Simulation summary

## HgZnSeS [R3m, No. 160], positive charge carriers (holes)
r2SCAN+SOC results
remark: The undoped crystal's own electrons and holes change the coefficient by 10 μV/K or more up to 10¹⁸ per cm³ at 600 K and up to 10¹⁹ at 900 K, and the second set's often at heavier doping and lower temperature too. Those values hang on the gap, and on giving electrons and holes the same relaxation time. r2SCAN usually makes a gap too narrow. HSE06 gives these bands a gap of 1.18 eV
peak τ-scaled power factor σS²/τ at 300 K: 11 ×10¹⁰ W/(m K² s)
peak τ-scaled power factor σS²/τ at 600 K: 36 ×10¹⁰ W/(m K² s)
peak τ-scaled power factor σS²/τ at 900 K: 64 ×10¹⁰ W/(m K² s)

## KZnAs [P6_3/mmc, No. 194]
r2SCANh results
atomic volume: 26.1 A^3/atom
experiment: volume 26.43 Å³/atom (diffraction)

## Ta3TiC3Si [Cm, No. 8], (010) surface plane, film 7.6 angstroms in thickness
HSE06 hybrid DFT results
calculated energy gap: 0.00 eV

## SnNb2O6 [C2/c]
r2SCAN meta-GGA results
distance to the convex hull: 0.0 meV/atom
cohesive energy: 6.27 eV per atom
D_calc: 5.67 g/cc
E_form (SOC): -2.584 eV per atom

## Ag2CdSnS2Se2 [Fmm2, No. 42]
DFT (PBEsol) results
minimum optical phonon frequency ω_min at the Γ point (imaginary modes negative): 28.80 cm-1

## BiScTe3 [R3m, No. 160]
r2SCAN+rVV10 results
D_calc: 6.55 g/cc
energy relative to competing phases: 23 meV/atom
cohesive energy: 3.69 eV per atom

## BaCaMg2In4 [R-3m]
r2SCAN meta-GGA results
ΔH_f: -0.40 eV per atom

## Ag2AlGaSe4 [I-4, No. 82]
DFT-LDA results
remark: doubtful: it includes the strain energy of another functional's geometry
ΔH_f: -0.45 eV per atom

## Sr4Cu3Au [Pmm2, No. 25]
r2SCAN meta-GGA results
ΔH_f: -0.23 eV per atom

## Mg5Rh6Tl [Immm, No. 71]
r2SCAN meta-GGA results
calculated energy gap: 0.00 eV

## RbK2PbF8 [P2/m]
HSE06 hybrid DFT results
calculated smallest direct band-gap energy E_g,dir: 4.31 eV
calculated band gap with SOC: 4.30 eV

## BaHfSb2O8 [C2/m, No. 12]
HISS results
calculated energy gap: 5.32 eV